First-principles data

* AgCu2MnS4 (silver copper manganese sulfide) [I-42m, #121]: DFT (r2SCAN) theoretical bandgap energy 0.00 eV
* InOsO4 (indium osmium oxide) [P21/c, #14]: hybrid DFT (HSE06) theoretical bandgap energy 1.71 eV
* K4U3NpO12 (potassium uranium neptunium oxide) [Im-3m, #229]: r2SCAN+U theoretical bandgap energy 1.15 eV
* Na3In3CrBr8 (sodium indium chromium bromide) [C2/m, #12]: hybrid DFT (HSE06) theoretical bandgap energy 2.66 eV
* Ba2NiPdO5 (barium nickel palladium oxide) [P1, #1]: r2SCAN+U theoretical bandgap energy 0.98 eV
* zincblende cadmium selenide: LAK theoretical bandgap energy 1.22 eV; vs experimental value: band gap 1.7 eV (zincblende, 300 K)
* CrFe3 intermetallic [R-3m, #166]: DFT (LDA) theoretical bandgap energy 0.00 eV
* VW2Se2S2 [P-1, #2]: r2SCAN+rVV10 theoretical bandgap energy 0.33 eV
* SnSi2Te6 [C2/c, #15]: hybrid DFT (HSE06) theoretical bandgap energy 0.60 eV
* Sr2BiAuO6 [C2/m]: hybrid DFT (HSE06) theoretical bandgap energy 2.95 eV
* CaCd2PdPt [Cmcm], on the lattice of CaMg2PdPt: MVS theoretical bandgap energy 0.00 eV
* Cs2Li4BiAs (cesium lithium bismuth arsenide) [Pmm2, #25]: hybrid DFT (HSE06) theoretical bandgap energy 0.93 eV
* Li4RhHfO6 (lithium rhodium hafnium oxide) [C2, #5]: hybrid DFT (HSE06) theoretical bandgap energy 1.72 eV
* trititanium pentoxide [Cmc21, #36]: hybrid DFT (HSE06) theoretical bandgap energy 1.33 eV; vs experimental value: Ti3O5 (C2/m): band gap 0.14 eV
* BaMgSi [Pnma]: r2SCANh theoretical bandgap energy 0.55 eV
* LiPbSbS3 [P21/m, #11]: hybrid DFT (HSE06) theoretical bandgap energy 1.37 eV
* Zr4FeCo intermetallic [I422, #97]: MS2 theoretical bandgap energy 0.00 eV
* titanium diselenide [P21/m, #11]: HISS (remark: doubtful) theoretical bandgap energy 0.77 eV; vs experimental value: TiSe2 (1T, normal (undistorted) phase, P-3m1): band gap 0.08 eV (single crystal, ARPES)
* MnAg3S4 (manganese silver sulfide) [I-42m, #121], (100) surface plane, 5.6 Å thick film: DFT (LDA) (remark: doubtful: the gap is so narrow that the bands may be crossed or inverted) theoretical bandgap energy 0.03 eV
* CeV4O12 (cerium vanadium oxide) [P4/nbm, #125]: hybrid DFT (HSE06) theoretical bandgap energy 3.02 eV
* Sr3Ca4Bi4 intermetallic [Immm, #71]: hybrid DFT (HSE06) theoretical bandgap energy 0.00 eV
* AgAuIn4 intermetallic [P-6m2, #187]: HISS theoretical bandgap energy 0.00 eV
* B2 PdAl [Pm-3m], +1.6% biaxial strain in the (001) plane: MS-PBEl theoretical bandgap energy 0.00 eV
* AgGe2SbTe4 [Fmm2]: hybrid DFT (HSE06) theoretical bandgap energy 0.16 eV
* Ba4Th3PuN8 [R-3m]: hybrid DFT (HSE06) theoretical bandgap energy 0.55 eV
* CuFe2H2As2O10 [P-1, #2]: hybrid DFT (HSE06) theoretical bandgap energy 3.34 eV
* YBiCu2O2Se2 [P4mm, #99]: hybrid DFT (HSE06) theoretical bandgap energy 1.40 eV
* Ba2RuZnO6 [Fm-3m]: hybrid DFT (HSE06) (remark: not the ground state; doubtful) theoretical bandgap energy 0.55 eV
* C12H34Gd2N2O26P4 [P-1, #2]: r2SCAN+rVV10 theoretical bandgap energy 4.19 eV
* BaLa2In2S7 [Pbam]: revPBE+D3 theoretical bandgap energy 1.31 eV
* CeTh2O6 (cerium thorium oxide) [Immm, #71]: hybrid DFT (HSE06) theoretical bandgap energy 3.49 eV
* Sc2Ag3Sb3 (scandium silver antimonide) [R3c, #161]: r2SCAN+rVV10 theoretical bandgap energy 0.00 eV